Calculated properties

When CaMg2Au3 (P4/mmm) is calculated with r2SCAN+SOC, the cell volume per atom is 19.3 A^3/atom.

When Rb2PuCl6 (P63mc) is measured, the volume is 31.11 Å³/atom (diffraction). When Rb2PuCl6 (No. 164) is calculated with SevenNet-0 (machine-learned potential), the cell volume per atom is 32.9 A^3/atom.

When Tl3Ba2UTe6 (No. 12) is calculated with r2SCAN+rVV10, the cell volume per atom is 38.8 A^3/atom.

We ran r2SCAN+D3(BJ) on KBaP (No. 216) and found that its cell volume per atom is 36.4 A^3/atom.

We ran r2SCAN meta-GGA on Sc2Co3Ru (No. 166) (spin polarization neglected) and found that its cell volume per atom is 13.8 A^3/atom.

As measured, Zn3P2 (P42/nmc) has a volume of 18.59 Å³/atom (diffraction). When Zn3P2 (No. 167) is calculated with vdW-DF2, the cell volume per atom is 20.5 A^3/atom.

When Pd5AgSe (No. 123) is calculated with HSE06 hybrid DFT, the cell volume per atom is 16.1 A^3/atom.

We ran r2SCAN+rVV10 on C8H5CuN2O2 (No. 14) and found that its cell volume per atom is 9.3 A^3/atom.